Calculated properties

When cubic zinc monoselenide (0.5 GPa) is calculated with PET-OMat-S (machine-learned potential), the volume per atom is 23.4 Å^3/atom. Experimentally, ZnSe (F-43m) at ambient pressure has a volume of 22.55 Å³/atom (diffraction).
When tetragonal YTeF (No. 129) is calculated with LAK (remark: doubtful: it includes the strain energy of another functional's geometry), the ΔH_f is -2.77 eV atom⁻¹.
When antifluorite sodium monoxide is calculated with the RPA on the volume (on PBEsol's orbitals), the equilibrium volume V_0 within the random phase approximation (RPA) is 14.11 Å^3/atom. In experiments on Na2O (Fm-3m), the volume is 14.25 Å³/atom (diffraction).
We ran r2SCAN+rVV10 on trigonal antimony telluride iodide (No. 156) and found that its calculated E_g^dir is 1.03 eV.
We ran PBEsol on hexagonal ordered Hf0.75Zr0.25N (No. 187) and found that its ΔH_f is -1.86 eV atom⁻¹.
We ran r2SCAN on tetragonal AlHO (No. 139) and found that its ΔH_f is -1.82 eV atom⁻¹.
When BaFe2Te4 (I4/m) is calculated with r2SCAN+rVV10, the ΔH_f is -0.64 eV atom⁻¹.
We ran r2SCAN+rVV10 on FeN3O3Cl (P63mc) and found that its ΔH_f is -0.31 eV atom⁻¹.
When monoclinic Cr2O3(AsO4) (No. 4) is calculated with r2SCAN+U (remark: the magnetic order is undecided), the net magnetization is 0.30 Bohr magnetons per atom.
We ran r2SCAN on tetragonal Cs2CuF6 (No. 139) and found that its ρ is 4.14 g cm⁻³, its energy above the lowest-energy combination of other phases is -45 meV atom⁻¹ and its E_coh per atom is 3.39 eV atom⁻¹.
When a sheet of CdCl2 (R-3m) (1 layer) is calculated with PBE+D3(BJ), the cleaving energy is 0.19 J m⁻².
We ran HSE06 on orthorhombic MnThSe3 (No. 63) and found that its calculated energy gap is 1.38 eV.